At the r2SCAN+rVV10 level, K2Mn2C12O12·2H2O (P21/c) shows a B/G ratio of 2.63, a longitudinal wave velocity of 5.05 km s⁻¹, a transverse sound velocity of 2.54 km s⁻¹, a v_m of 2.85 km s⁻¹, a Θ_D of 383 K and a theoretical minimum κ_L of 1.1 W/m·K.
According to hybrid DFT (HSE06), YZr4N6 (Cmcm) has a calculated electronic band gap of 0.0 eV.
At the DFT (r2SCAN) level, ilmenite-type calcium stannate (calculated at 300 K) shows a cubic force at classical thermal amplitudes (% of harmonic) of 15, a percent of heat-carrying phonon scattering due to four-phonon processes of 3 and an off-diagonal contribution to lattice thermal conductivity in percent of 2.
At the DFT (r2SCAN) level, Zr4V4Ni3Ru (Amm2) shows a worst-axis ρ_0λ of 45.1 ×10⁻¹⁶ Ω m² and a charge-current spin polarization P_j of -30 %.
According to DFT (r2SCAN), NiCu (Cmmm) has an average Bader charge of Ni of -0.05 e and an average Bader charge of Cu of 0.05 e.
According to DFT (r2SCAN), HfZr5N4 (C2/m) has a Fermi-surface variation of the superconducting energy gap Δ calculated with r2SCAN of 43 %, an intrinsic coherence length ξ_0 from r²SCAN of 94 nm, a λ_L (clean limit, r2SCAN) of 73 nm, a λ⟨ω²⟩ (r2SCAN) of 645 meV² and a logarithmic average phonon frequency ω_log in r2SCAN of 22.4 meV.
According to r2SCAN+rVV10, a-GeSeS (atomic ratio Ge:Se:S = 16:57:27) (remark: a learned potential made the glass) has a harmonic phonon specific heat at 100 K of 0.241 J/(g K), a harmonic phonon specific heat at 150 K of 0.295 J/(g K), a harmonic phonon specific heat at 200 K of 0.325 J/(g K), a harmonic phonon specific heat at 250 K of 0.342 J/(g K), a harmonic phonon specific heat at room temperature of 0.353 J/(g K) and a harmonic phonon specific heat at 400 K of 0.365 J/(g K).
At the DFT (r2SCAN) level, CaPdF6 (P-31c) shows a per-axis rms displacement of Ca atoms from equilibrium at 0 K of 0.053 Å, a per-axis rms displacement of Pd atoms from equilibrium at 0 K of 0.037 Å and a per-axis rms displacement of F atoms from equilibrium at 0 K of 0.069 Å.
At the DFT (r2SCAN) level, FeNiNb metallic glass (atomic ratio Fe:Ni:Nb = 59:28:13) (remark: a learned potential made the glass) shows a density of 8.210 g cm⁻³, an average coordination number Z of 12.6, an average bond length d_avg of 2.610 Å and an energy of formation of 0.0709 eV atom⁻¹.
According to DFT (r2SCAN), La3AgSnS7 (P63) (remark: signs depend on the cell's orientation) has an electronic EO coefficient r13^el of -0.54 pm/V, an electronic EO coefficient r51^el of -0.54 pm/V, an electronic EO coefficient r33^el of 0.33 pm/V and an electronic EO coefficient r41^el of 0.00 pm/V.
At the r2SCAN+U level, RhTiF6 (P-1) shows a mean atomic volume of 13 Å^3/atom.
According to DFT (r2SCAN), Ca2MgAu2 (C2/m) has a Ca 3d contribution to N(E_F) in states per eV per Ca atom of 0.47 and an Au 5d contribution to N(E_F) in states per eV per Au atom of 0.040.
At the r2SCAN with spin–orbit coupling level, mobile electrons in CsLaZnTe3 (Cmcm) shows a 300 K Seebeck coefficient when doped to 1e+18 carriers per cubic centimeter of -503 μV K⁻¹, a 300 K Seebeck coefficient when doped to 1e+19 carriers per cubic centimeter of -308 μV K⁻¹, a 300 K Seebeck coefficient when doped to 1e+20 carriers per cubic centimeter of -130 μV K⁻¹ and a 300 K Seebeck coefficient when doped to 1e+21 carriers per cubic centimeter of -26 μV K⁻¹.
According to r2SCAN+rVV10, RbCu3Se2 (P-3m1) has a ΔE_f of -0.5 eV atom⁻¹.
According to DFT (r2SCAN), the InAs(110)–Ru interface has a γ_int of 1.20 J/m2.
According to r2SCAN+rVV10, Na2SeI6 (R-3) has a m_e* (DOS) of 5.6 m_e, an electron effective density of states (Nc) at room temperature of 3.3e+20 cm^-3, a splitting between the lowest and second-lowest conduction bands of 0.00 eV, a hole mass of 2.3 m_e, a hole density-of-states effective mass of 9.5 m_e and an effective valence band density of states (300 K) of 7.3e+20 cm^-3.
At the r2SCAN+rVV10 level, ZnSbO2Br (P21/m) shows a ΔE_f of -1.4 eV atom⁻¹.
According to r2SCAN+rVV10, the TiN(001)/LaGaO3(120) interface has an interface distance d_int of 1.87 Å.
According to DFT (r2SCAN), Ba2BiSbO6 (R-3) has a mean atomic volume of 16 Å^3/atom. As measured, it has a volume of 15.66 Å³/atom (diffraction).
According to r2SCAN with HSE06 band edges, interstitial H in Ag3Sn2Ge3P6 (I-43m) (in the growth that favours it most) has a defect formation energy at the valence band maximum (q = +1) of 1.49 eV and a defect formation energy at the valence band maximum (q = -1) of 2.09 eV.
According to r2SCAN+rVV10 shifted to the HSE06 gap, Cs2RbSb2Br9 (P-3m1) has a calculated E_onset − E_g of 0.04 eV, an optical absorption edge at 10 μm⁻¹ (direct transitions only) of 2.72 eV, a direct contribution to the absorption coefficient at 589 nm of 0.00 per μm and a limiting efficiency of a 0.5-micrometre-thick solar cell based on the direct absorption spectrum of 13.5 %.
According to HSE06 with spin–orbit coupling, holes in CdSnSbAs (I212121) has a peak relaxation-time-normalized power factor at room temperature of 4.1 ×10¹⁰ W/(m K² s), a peak relaxation-time-normalized power factor at 600 K of 15 ×10¹⁰ W/(m K² s) and a peak relaxation-time-normalized power factor at 900 K of 31 ×10¹⁰ W/(m K² s).
According to EAM (force field), the AuAg(001) surface (Pmma) (20.0 Å thin film) has a γ_surf of 1.2 J/m2.
At the PET-MAD-S 1.6 (machine-learned potential) level, Zr2GeSnO8 (I-4) (remark: doubtful: the cell is unstable against strain in DFT) shows a C11 of -66.03 GPa, a C12 of 626.8 GPa, a C13 of 116.2 GPa, a C33 of 317.4 GPa and a C44 of 7.44 GPa.